r2SCAN gives NaSr4N2I3 (P-6m2) an energy above the lowest-energy combination of other phases of 30 meV per atom.

r²SCAN+rVV10 predicts that VSi2O2N2 (P-3m1) has an incompressibility of 110 GPa.

SCAN gives In2Cu (P-3m1) (remark: doubtful) an average Fermi velocity of 10.99 10⁵ m/s.

Tersoff (force field) predicts that Si3Ge5 (P-43m) (+1% biaxial strain in the (001) plane, other dimensions held) (remark: without LO-TO splitting) has an ω_max(Γ) of 430 cm⁻¹.

r2SCAN predicts that SrScCl5 (P212121) has a D_calc of 2.74 g cm⁻³, an energy above the lowest-energy combination of other phases of 43 meV per atom and an energy of cohesion of 4.34 eV atom⁻¹.

r²SCAN+rVV10 gives RbPb (I4_1/acd) (no spin) a G of 7.8 GPa and a Young's modulus of 19.5 GPa.

r²SCAN+rVV10 gives PbLaAgCl6 (P3) an average volume per atom of 23.9 Å³/atom.

PBEsol gives Ta2MoN3 (P-62m) an incompressibility of 333 GPa.

PBE predicts that Ni6Ge2Si (P-62m) has a G of 38.1 GPa and a Young's modulus of 105 GPa.

PBEsol+DMFT at 600 K with U = 6 eV and J = 0.82 eV gives YMnBr (P-3m1) (u: 6.0, j: 0.82, double counting: following, kelvin: 600) a spectral weight on magnetic ions normalised to the total at the poorer edge of the DMFT energy gap, assigned 0 if there is no gap or a broad band sets it of 0.0 %.

r2SCAN predicts that Ba2Pd6Sb (C2/m) has a magnetization M of 0.00 μ_B/atom.

rev-vdW-DF2 gives a sheet of α-PbO (P4/nmm) (3 layers) a cleaving energy of 0.29 J/m².

In the lab, NaBr (Fm-3m) shows a highest zone-centre phonon of 135 cm⁻¹ (film, far-infrared transmission). PBEsol predicts that rock-salt NaBr (Fm-3m) (+3% biaxial strain in the (111) plane) (remark: without LO-TO splitting) has an ω_max(Γ) of 131 cm⁻¹.

HSE06@PBE predicts that LiSi2N3 (Cmc2_1) has a computed Eg (direct) of 7.124 eV.

r2SCAN gives HfVNb2N4 (P-6m2) (remark: without LO-TO splitting) an ω_max(Γ) of 661 cm⁻¹.

r2SCAN predicts that KLaNbMoO6 (C2/m) has a min(E_non-FM) − EFM of -115 meV per magnetic atom.

PBEsol+DMFT at 600 K with no U on the anions and a fixed double counting gives CsTi2OTe2 (P4/mmm) (double counting: fixed, kelvin: 600) a spectral weight on magnetic ions normalised to the total at the poorer edge of the DMFT energy gap, assigned 0 if there is no gap or a broad band sets it of 0.0 %.

PET-OMAD-S (machine-learned potential) predicts that LiMg (P-6m2) has a Voigt–Reuss–Hill shear modulus of 12.06 GPa, a VRH Young's modulus of 31.02 GPa, an elastic stiffness coefficient c11 of 43.69 GPa, an elastic stiffness coefficient c12 of 26.23 GPa, an elastic stiffness coefficient c13 of 8.16 GPa and an elastic stiffness coefficient c33 of 46.69 GPa.

In the lab, K2VO2F3 (Pnma) shows a volume of 14.84 Å³/atom (diffraction). r²SCAN+rVV10 gives K2VO2F3 (Pnma) an average volume per atom of 14.2 Å³/atom.

PBEsol gives hexagonal ReB2 (at 12 GPa) an electronic density of states near the Fermi level (within about 0.2 eV) of 0.206 states/eV per atom, a Drude plasma energy ħω_p averaged over directions of 6.320 eV, an ωp (basal plane) of 4.694 eV, a c-axis Drude plasma frequency of 8.704 eV, a (ρλ)_avg over directions of 10.44 10⁻¹⁶ Ω m² and a bulk resistivity × MFP, basal plane of 16.70 10⁻¹⁶ Ω m².

r²SCAN+U gives NaNiMoF6 (P4_2nm) (remark: the magnetic order is undecided) a largest site-resolved magnetic moment of 1.76 μB, a magnetisation μ0M of 0.10 T and a min(E_non-FM) − EFM of -6 meV per magnetic atom.

HSE06 predicts that Na2SrHgSb2 (Pmc2_1) has a computed band gap of 0.27 eV.

PBEsol predicts that ceria (CeO2) (Fm-3m) (at 5 GPa) has an orientationally averaged effective hole mass (harmonic average) of 1.308 m0.

Measurements on MnSiN2 (β-NaFeO2 type, Pna21) find a density of 4.22 g/cm³ (directly measured, not X-ray). r2SCAN gives MnSiN2 (I-42d) a D_calc of 4.36 g cm⁻³, an energy above the lowest-energy combination of other phases of -55 meV per atom and an energy of cohesion of 5.42 eV atom⁻¹.